In the laboratory, Gd3BWO9 (hexagonal, P63, Z = 2, 300 K, powder XRD) shows a conventional cell volume of 343.2 Å³.
According to lab measurements, Na3MoO3F3 (R3, hexagonal axes, Z = 3, diffraction) has a conventional cell volume of 399.4 Å³.
In the laboratory, N2H8PO3F (Pna21, 60 atoms per cell, 280 K, diffraction) shows a conventional cell volume of 542.3 Å³.
According to lab measurements, Y3Sc2Ga3O12 (garnet, Ia-3d, 160 atoms per cell, powder X-ray diffraction) has a conventional cell volume of 1919 Å³.
In the laboratory, CaMoO4 (scheelite, I41/a, Z = 4, 303 K, X-ray powder diffraction) shows a conventional cell volume of 312.4 Å³.
According to lab measurements, H4C5O3 (P212121, Z = 4, 100 K, diffraction) has a conventional cell volume of 491.3 Å³.
According to lab measurements, VAs2Pb2O9 (P21/c, Z = 4, 293 K, diffraction) has a conventional cell volume of 750.1 Å³.
According to lab measurements, CeOs4P12 (filled skutterudite, LaFe4P12 type, Im-3, 34 atoms per cell) has a conventional cell volume of 524.1 Å³.
In the laboratory, Rb7Au5O2 (Immm, 28 atoms per cell, diffraction) shows a conventional cell volume of 882.8 Å³.
According to lab measurements, NaScSi2O6 (C2/c, 40 atoms per cell, 298 K, diffraction) has a conventional cell volume of 455.2 Å³.
According to lab measurements, ReH4NO4 (I41/a, Z = 4, 140 K, diffraction) has a conventional cell volume of 448.6 Å³.
In the laboratory, CsF (cF8, Fm-3m, Z = 4) shows a conventional cell volume of 217.1 Å³.